wurtzite GaN by LDA -> calculated bandgap energy 2.2 eV [expt.: band gap = 3.5 eV (wurtzite)]
TaMo2B4 [#71] by r2SCAN -> calculated bandgap energy 0.0 eV
antifluorite Li2S [#225], at 15 GPa by GLLB-SC -> calculated bandgap energy 5.4 eV
NaSr2BrO6 [#12] by GW (G0W0 from r2SCAN) -> calculated bandgap energy 4.0 eV
InAl2As3 [#156], lattice fixed to that of GaAl2As3 by HSE06@PBE -> calculated bandgap energy 1.6 eV
Ba5P4 [Pnma], +0.8% uniaxial strain along [001] by B3LYP -> calculated bandgap energy 2.2 eV
La2SeF4 [#166] by HSE06 -> calculated bandgap energy 4.3 eV
BeZnS2 [P-4m2], -1.2% uniaxial strain along [001] by LDA (VWN) -> calculated bandgap energy 2.9 eV
BaMg2Sb2 [#164], at 1.5 GPa by GW (G0W0 from PBE) -> calculated bandgap energy 1.3 eV
BaSiN2 [#64], uniaxial [010] strain of +1% by PBE -> calculated bandgap energy 2.8 eV [expt.: unstrained BaSiN2 (Cmce): optical gap = 4.1 eV (roughly, at an unstated temperature)]
CsKBe2O3 [#12] by HSE06 -> calculated bandgap energy 3.8 eV
Rb3Mg2Cl4F7 [#139] by HSE06 -> calculated bandgap energy 4.2 eV
MgMnO2(OH)2 [#12] by PBE -> calculated bandgap energy 1.9 eV
PbPtO2 [#74] by HSE06 -> calculated bandgap energy 0.7 eV
CuAu-ordered AlGaN2 by GW (G0W0 from PBE) -> calculated bandgap energy 4.3 eV
BaMg2BiAs [#12] by GLLB-SC -> calculated bandgap energy 1.6 eV
AgMgVF6 [Imma] by HSE06 -> calculated bandgap energy 3.4 eV
Sc2Cr3O12 [#230] by r2SCAN -> calculated bandgap energy 2.5 eV
InAlP2 [#115], uniaxial [110] strain of +1.6% by WC -> calculated bandgap energy 1.5 eV [expt.: Al0.5In0.5P (alloy, F-43m): smallest direct gap = 2.69 eV (film, 5 K)]
Cs2LaIO6 [#166] by HSE06 -> calculated bandgap energy 4.1 eV
rock-salt BaO [Fm-3m] by GW (G0W0 from r2SCAN) -> calculated bandgap energy 3.8 eV [expt.: band gap = 4.0 eV (rocksalt)]
TlScSe2 [R-3m] by HSE06 -> calculated bandgap energy 1.0 eV
BeGaPTe [#156] by HSE06 -> calculated bandgap energy 1.9 eV
ZnO [F-43m], +1% biaxial strain in the (111) plane by rSCAN -> calculated bandgap energy 1.1 eV [expt.: unstrained ZnO (zinc blende, F-43m): band gap = 3.27 eV]